Computed values

cubic NbFeF6 [Fm-3m], +1% equibiaxial strain in (001)
functional: DFT (LDA)
volume: 15.6 Å³/atom
measured: unstrained NbFeF6 (R-3): volume = 14.85 Å³/atom (diffraction)

KCuFe(PO4)2 [P21/c]
functional: r2SCAN+U
calculated Eg (direct): 1.74 eV

A15 triniobium aluminide
functional: DFT-r2SCAN
current spin polarisation (positive for majority spin): 0.00 %
smallest principal value of the plasma frequency tensor: 4.36 eV
ωp (maximum over directions): 4.36 eV
ρλ: 7.7 10⁻¹⁶ Ω m²
(ρλ)_min (best transport axis): 7.7 10⁻¹⁶ Ω m²
ρ0λ along the worst transport axis: 7.7 10⁻¹⁶ Ω m²

rhombohedral In5N3As2 [R-3m]
functional: PET-OMat-S (machine-learned potential)
remark: without LO-TO splitting
highest Γ-point phonon frequency: 397 1/cm